At the r²SCAN+rVV10 level, TaAlSi (Fdd2) shows a mean atomic volume of 15.3 Å^3/atom. According to r²SCAN, AgMnAtO6 (P312) has a mean atomic volume of 12.8 Å^3/atom. At the HSE level, BeCd₃Se₄ (R3m) shows a mean atomic volume of 25.9 Å^3/atom. At the r²SCAN level, Mn6Ge2P (P-62m) shows a mean atomic volume of 13.3 Å^3/atom. At the r²SCAN level, NiSi2 (Fm-3m) (+1.5% biaxial strain in the (001) plane) shows a mean atomic volume of 13.1 Å^3/atom. In the lab, unstrained NiSi2 (Fm-3m) shows a volume of 13.17 Å³/atom (diffraction). At the r²SCAN level, HfV4W (F-43m) shows a mean atomic volume of 15.0 Å^3/atom. According to r²SCAN, Y4As3Se (Pm-3m) has a mean atomic volume of 24.4 Å^3/atom. At the BEEF-vdW level, LiBa4B3N6 (Im-3m) shows a mean atomic volume of 17.7 Å^3/atom.